Calculated properties

Formula & Space group & System & Method & Remark & Result & expt. \\
\hline
C6H6AgN3O4 & P21/c & - & r²SCAN+rVV10 & - & conduction-band mass along the layers 3.0 m_e; density-of-states mass of conduction electrons 2.6 m_e; effective conduction band density of states (300 K) 1e+20 cm^-3; ΔE to next CB 0.00 eV; hole mass 5.2 m_e; in-plane hole effective mass 3.5 m_e & - \\
β-Mn2V2O7 & - & -2.4% (001) biaxial strain, out-of-plane dimension fixed & GAM & - & largest single-site spin moment (m_max) 4.475 μ_B & unstrained Mn2V2O7 (alpha, triclinic, P-1): ordered moment = 5.19 μB (single crystal, for Mn, 4 K, single-crystal neutron diffraction refinement) \\
Sr3BiN (110) covered by cubic ZnS (110) & - & - & r²SCAN+rVV10 & - & work of separation per unit area 0.745 J m⁻²; shortest film–substrate distance 2.59 angstrom; interface dipole barrier 2.30 eV & - \\
ordered BeZnTe0.5Se1.5 & Pm & - & GW (G₀W₀@PBE) & - & calculated band-gap energy 2.53 eV & - \\
RbNa2BeF6 & C2/c & - & r²SCAN shifted to the HSE06 gap & - & photon energy at which the direct absorption coefficient reaches 1 μm⁻¹ 3.60 eV; calculated optical absorption onset relative to Eg 0.03 eV; photon energy at which the direct absorption coefficient reaches 10 μm⁻¹ 5.40 eV; direct absorption coefficient at 589 nm 0.00 per μm; ideal solar conversion efficiency of a 0.5 micron thick PV cell without phonon-assisted absorption 0.6 % & - \\
F-43m ZnTe(110) on I-42d CuInSe2(110) & - & - & HSE06 & this method missed its lab check & conduction-band offset (ZnTe minus CuInSe2) 1.38 eV & - \\
CuPt-type In0.5Ga0.5P & - & antisite P on the Ga sublattice & r²SCAN with HSE06 band edges & - & photoluminescence linewidth at 300 K for recombination of a valence-band hole with the defect in charge state 0 0.24 eV & - \\
C6F8O4 & P-1 & -3% uniaxial strain along [100] & HSE06+D3 & - & unit-cell parameter a 4.341 angstrom; lattice parameter b 5.515 angstrom; unit-cell parameter c 9.856 angstrom; density ρ 2.170 g/cm3; avg. NN distance rNN 1.301 angstrom; shortest center-to-vertex distance in the O coordination polyhedron 1.195 angstrom & - \\
Ni5AsTe2 & I4/mmm & sheet, 3L & r²SCAN+rVV10 & doubtful & energy of cleavage 0.45 J m⁻² & - \\
VMnB2 & Amm2 & - & r2SCAN & - & volume scaling exponent of the magnetic moment 2.47; bulk modulus (K) 229 GPa & - \\
LaRh2Zn3 & P6/mmm & - & vdW-DF3-opt1 & - & electronic DOS in a window of about ±0.2 eV centered on the Fermi energy 0.497 states/eV per atom & - \\
CaCo2As2 & I4/mmm & - & r2SCAN & - & magnetic polarization J 0.24 T; spin polarization P at the Fermi energy 16 % & - \\
Ca2NiAg & P4/mmm & - & r2SCAN & - & density ρ 4.56 g/cm3; formation energy ΔEcp relative to the most competing phases 163 meV atom⁻¹; cohesive energy 2.97 eV/atom; N(EF) 0.59 per eV per atom & - \\
NaMoO(PO4) & C2/c & - & r²SCAN+U shifted to the HSE06 gap & - & photon energy at which the direct absorption coefficient reaches 10 μm⁻¹ 0.84 eV; ideal solar conversion efficiency of a 0.5 micron thick PV cell without phonon-assisted absorption 24.1 % & - \\
SrBiO3 & P21/c & H at an interstitial site, assuming phase equilibrium with the bulk decomposition products & r²SCAN with HSE06 band edges & further charges may be stable & E_f(q = +1, EF = E_VBM) 0.21 eV; E_f(q = -1, EF = E_VBM) 1.93 eV & - \\
K3TlTe2 & Ibam & - & r²SCAN+rVV10 & - & principal EFG component Vzz at the Tl site -6.27 ×10²¹ V/m²; η of the EFG at Tl 0.38; principal EFG component Vzz at the Te site 10.3 ×10²¹ V/m²; η of the EFG at Te 0.79 & - \\
FeB & I41/amd & - & r2SCAN & - & n(Fe 3d) per atom summed over filled states 6.7; iron 3d band centre (filled states only, Fermi level at zero) -3.27 eV; n(B 2p) per atom summed over filled states 2.7; boron 2p band centre (filled states only, Fermi level at zero) -5.74 eV & - \\
TlPt2Se3 & P-3m1 & - & r²SCAN shifted to the HSE06 gap & - & ordinary-ray index of refraction at a wavelength of 589 nm 4.74; nc(589 nm) 2.96 & - \\
V6AuAl5 & Immm & - & r²SCAN + SOC & - & magnetic anisotropy constant K 0.39 MJ/m³; E_MCA 0.071 meV per magnetic atom & - \\
LaCu2In3 & P6/mmm & - & r2SCAN & metallic, and in good metals electrons carry most of the heat & B/G 1.91; longitudinal speed of sound 4.09 km s⁻¹; transverse acoustic velocity 2.27 km s⁻¹; mean sound speed 2.53 km s⁻¹; Debye temperature (ΘD) 271 K; minimum lattice contribution to the thermal conductivity 0.62 W/(m K) & - \\
MnAlSi & P4/nmm & - & TASK & - & net magnetic moment μ 0.77 μB/atom & - \\
K3Mg2VF9 & P-3m1 & - & r²SCAN+U & - & absolute value of the nuclear quadrupole coupling constant of vanadium 0.148 MHz; highest ν_NQR(V) 0.032 MHz & - \\
Ti2Cu3 & P4/nmm & - & HLE17 & - & net magnetic moment μ 0.17 μB/atom & - \\
SnSiI8 & P213 & (201) surface & r²SCAN+rVV10 & - & surface formation energy 0.13 J m⁻² & - \\